{"compound": "rhombohedral KLi4NBr2", "space_group": "#166", "method": "DFT (r2SCAN)", "theoretical band-gap energy [eV]": 1.6}
{"compound": "orthorhombic Cs2U2S5", "space_group": "#64", "method": "hybrid DFT (HSE06)", "theoretical band-gap energy [eV]": 2.0}
{"compound": "Hg3Ga3S3Te2Se", "space_group": "P31m", "method": "HSE06+D3(BJ)", "theoretical band-gap energy [eV]": 0.0}
{"compound": "hexagonal GaS", "system": "-0.75% uniaxial strain along [11-20]", "method": "r2SCAN+D3(BJ)", "theoretical band-gap energy [eV]": 1.9, "experiment": "unstrained GaS (P63/mmc): band gap = 2.55 eV (derivative of transmittance and reflectance spectra)"}
{"compound": "Pu2F5", "space_group": "Ibam", "method": "hybrid DFT (HSE06)", "theoretical band-gap energy [eV]": 0.0}
{"compound": "monoclinic SnGeSi2O8", "space_group": "#6", "system": "on the lattice of TiGeSi2O8", "method": "hybrid DFT (HSE06)", "theoretical band-gap energy [eV]": 4.9}
{"compound": "C20H10N4O2", "space_group": "P-1", "method": "rVV10", "theoretical band-gap energy [eV]": 1.2}
{"compound": "trigonal Bi2Se2ICl", "space_group": "#156", "method": "hybrid DFT (HSE06)", "theoretical band-gap energy [eV]": 1.6}
{"compound": "P-phase NaNbO3", "space_group": "Pbcm", "system": "on the r2SCAN structure", "method": "QSGW with the vertex", "theoretical band-gap energy [eV]": 5.1, "experiment": "band gap = 3.4 eV (photoconductivity)"}
{"compound": "InPS4", "space_group": "I-4", "system": "on the r2SCAN structure", "method": "LC-ωPBE", "theoretical band-gap energy [eV]": 8.6, "experiment": "band gap = 3.44 eV"}
{"compound": "orthorhombic Zr3Se4", "space_group": "#65", "method": "hybrid DFT (HSE06)", "theoretical band-gap energy [eV]": 0.0}
{"compound": "weberite-type Ag2MgCrF7", "method": "hybrid DFT (HSE06)", "theoretical band-gap energy [eV]": 4.0}
{"compound": "orthorhombic FeTiO3", "space_group": "#62", "system": "on the lattice of CdTiO3", "method": "DFT-PBEsol", "theoretical band-gap energy [eV]": 0.0}
{"compound": "orthorhombic Ba2SmInTe5", "space_group": "#36", "method": "hybrid DFT (HSE06)", "remark": "4f levels left out", "theoretical band-gap energy [eV]": 1.4}
{"compound": "Zr3AuAl3Si2", "space_group": "P-62m", "method": "hybrid DFT (HSE06)", "theoretical band-gap energy [eV]": 0.0}
{"compound": "rhombohedral CuGaSi2O6", "space_group": "#146", "system": "-2% biaxial strain in the (0001) plane", "method": "DFT-PBEsol", "theoretical band-gap energy [eV]": 0.5}